First-principles data

According to PBEsol, quasi-harmonic to first order, at constant pressure, NaCl-type scandium arsenide (ScAs) has a constant-pressure heat capacity at room temperature calculated with PBEsol of 47.2 J/(mol K). At the PET-OMAD-S (machine-learned potential) level, In4Sb3As in P-43m shows an orientation-averaged linear thermal expansion coefficient α_L(300 K) of 6.949 ppm/K, an average Grüneisen parameter at room temperature of 0.753, an isobaric heat capacity at room temperature of 193.68 J/(mol K) and a 298.15 K entropy of 344.16 J/(mol K). According to a learned potential, harmonic, at constant volume, on a structure that the potential relaxed and DFT didn't, ZrOsH₆ in R3̄m (element: H) has a harmonic heat capacity at 298 K by a learned potential of 88.8 J/(mol K). According to LDA, K₂HCl in P4/mmm has an orientation-averaged linear thermal expansion coefficient α_L(300 K) of 31.44 ppm/K, an average Grüneisen parameter at room temperature of 1.419, an isobaric heat capacity at room temperature of 92.32 J/(mol K) and a 298.15 K entropy of 135.28 J/(mol K). According to PBE, α-tantalum metal (Ta) has an orientation-averaged linear thermal expansion coefficient α_L(300 K) of 7.137 ppm/K, an average Grüneisen parameter at room temperature of 1.843, an isobaric heat capacity at room temperature of 25.53 J/(mol K) and a 298.15 K entropy of 42.02 J/(mol K). In experiments on it, the linear thermal expansion coefficient is 6.6 10⁻⁶/K (fibre), the Grüneisen parameter is 1.75 (bcc), the heat capacity is 25.3 J/(mol K) (273 to 373 K, mean over range) and the standard entropy is 9.9 cal/(mol K) (bcc). According to a learned potential, harmonic, at constant volume, on a structure that the potential relaxed and DFT didn't, calcium metaborate (CaB2O4) in Pbcn (element: Ca) has a harmonic heat capacity at 298 K by a learned potential of 102.2 J/(mol K). Experimentally, it has a heat capacity of 104 J/(mol K) (298 K). At the a learned potential, harmonic, on a structure that the potential relaxed and DFT didn't level, Re6Sn3As11 in R3m (element: Sn) shows a MLIP ratio of the top to the bottom of the first phonon gap (1 if gapless) of 1, a MLIP zero-point energy E_ZPE of 34.2 meV per atom, a vibrational entropy at 298 K from a machine-learning potential of 606 J/(mol K), a tin phonon band centre from a machine-learned interatomic potential of 150 cm^-1 and a 1D u_rms (Sn, 298 K, ML potential) of 0.065 Å. According to PBEsol, GaBSb₂ in P4̄m2 has a lowest Γ-point phonon frequency excluding acoustic modes (imaginary reported as negative) of 68.86 cm^-1, an orientation-averaged linear thermal expansion coefficient α_L(300 K) of 5.976 ppm/K, an in-plane (⊥ c) coefficient of linear thermal expansion at room temperature of 5.280 ppm/K, a linear expansion coefficient α_∥c at room temperature of 7.369 ppm/K, an average Grüneisen parameter at room temperature of 0.817 and an isobaric heat capacity at room temperature of 87.80 J/(mol K). At the PBEsol, quasi-harmonic to first order, at constant pressure, with the electrons' part, if any level, spinel CuHf₂S₄ shows a constant-pressure heat capacity at room temperature calculated with PBEsol of 161.0 J/(mol K). At the PET-MAD, by thermodynamic integration level, D022 titanium trialuminide (TiAl3) shows a uMLIP-predicted melting point of 1826 K, a melting enthalpy ΔH_m from a foundation-model potential of 125.2 kJ/mol and a ΔV/V on melting (uMLIP) of 9.6 %. When it is measured, the melting point is 1393 °C, or 1666 K (tI8). According to PET-MAD, harmonic (on a structure that the potential relaxed and DFT didn't), HgBe₃Te₄ in I4̄2m has a MLIP ratio of the top to the bottom of the first phonon gap (1 if gapless) of 2.13, a MLIP zero-point energy E_ZPE of 40.1 meV per atom, a vibrational entropy at 298 K from a machine-learning potential of 267.2 J/(mol K) and a harmonic heat capacity at 298 K by a learned potential of 176.8 J/(mol K). According to a learned potential, harmonic, at constant volume, on a structure that the potential relaxed and DFT didn't, Ba₃Hf₃GeS₁₀ in P1̄ has a harmonic heat capacity at 298 K by a learned potential of 394 J/(mol K). At the PET-OMat, quasi-harmonic to first order, at constant pressure, on a structure that the potential relaxed and DFT didn't level, Tb2W2C3 in C2/m shows a constant-pressure heat capacity at room temperature from a machine-learning potential of 141.4 J/(mol K). According to PBEsol, harmonic, at constant volume, ThIr₂BeB in I4mm (element: Ir) has a PBEsol harmonic phonon heat capacity C_V at 298 K of 105.0 J/(mol K). At the PBEsol level, zirconium nickel tin half-Heusler (ZrNiSn) shows an orientation-averaged linear thermal expansion coefficient α_L(300 K) of 8.067 ppm/K, an average Grüneisen parameter at room temperature of 1.564, an isobaric heat capacity at room temperature of 71.01 J/(mol K) and a 298.15 K entropy of 92.94 J/(mol K). Experiment gives ZrNiSn (F-43m) a linear thermal expansion coefficient of 11 10⁻⁶/K (323 to 673 K, high-temperature X-ray diffraction). According to a learned potential, quasi-harmonic to first order, at constant pressure, on a structure that the potential relaxed and DFT didn't, LuCo₆Ni₆B₆ in R3̄m has a constant-pressure heat capacity at room temperature from a machine-learning potential of 390 J/(mol K). According to PBEsol, harmonic, at constant volume, Li₂SiTeO₆ in C2 has a PBEsol harmonic phonon heat capacity C_V at 298 K of 169 J/(mol K). At the PET-OMAD-S (machine-learned potential) level, D022 TaAl3 in I4/mmm shows a lowest Γ-point phonon frequency excluding acoustic modes (imaginary reported as negative) of 168.0 cm^-1, an orientation-averaged linear thermal expansion coefficient α_L(300 K) of 14.98 ppm/K, an in-plane (⊥ c) coefficient of linear thermal expansion at room temperature of 14.54 ppm/K, a linear expansion coefficient α_∥c at room temperature of 15.86 ppm/K, an average Grüneisen parameter at room temperature of 2.330 and an isobaric heat capacity at room temperature of 91.44 J/(mol K). Experiment gives it a linear thermal expansion coefficient of 11.7 10⁻⁶/K. At the r2SCAN, quasi-harmonic to first order, at constant pressure, with the electrons' part, if any level, samarium niobate (SmNbO4) in P2₁/c shows a r2SCAN isobaric heat capacity at room temperature of 117.6 J/(mol K). At the PET-OMAD-S (machine-learned potential) level, AlB2-type titanium diboride (TiB2) in P6/mmm shows a 298.15 K entropy of 27.948 J/(mol K). As measured, it has a standard entropy of 6.808 cal/(mol K) (298 K). At the a learned potential, harmonic, on a structure that the potential relaxed and DFT didn't level, Al₂SiCN₂ in P6₃mc shows a MLIP ratio of the top to the bottom of the first phonon gap (1 if gapless) of 1.09, a MLIP zero-point energy E_ZPE of 103.8 meV per atom and a vibrational entropy at 298 K from a machine-learning potential of 55.8 J/(mol K). At the harmonic phonons (r2SCAN+U, with PBE+U's Born charges) level, Ba2NiWO6 in Fm-3m shows a mean phonon wavenumber at the r²SCAN+U level of 313 cm^-1, a highest r2SCAN+U phonon frequency of 814 cm^-1, a zero-point energy (r2SCAN+U) of 58.1 meV per atom and a vibrational heat capacity C_v at 298 K from r2SCAN+U harmonic phonons of 201 J/(mol K). According to PBEsol, YAg₂Sn in Fm3̄m has a lowest Γ-point phonon frequency excluding acoustic modes (imaginary reported as negative) of 94.43 cm^-1, an orientation-averaged linear thermal expansion coefficient α_L(300 K) of 17.78 ppm/K, an average Grüneisen parameter at room temperature of 2.324, an isobaric heat capacity at room temperature of 102.08 J/(mol K) and a 298.15 K entropy of 186.72 J/(mol K). At the PET-OMAD-S (machine-learned potential) level, alpha-potassium hydrogen fluoride (KHF2) in I4/mcm (at 8 GPa) shows a lowest Γ-point phonon frequency excluding acoustic modes (imaginary reported as negative) of 64.43 cm^-1, an orientation-averaged linear thermal expansion coefficient α_L(300 K) of 23.47 ppm/K, an average Grüneisen parameter at room temperature of 1.764, an isobaric heat capacity at room temperature of 70.44 J/(mol K) and a 298.15 K entropy of 85.48 J/(mol K). In experiments on KHF2 (I4/mcm) at ambient pressure, the heat capacity is 18.39 cal/(mol K) (298 K) and the standard entropy is 104.3 J/(mol K) (298 K).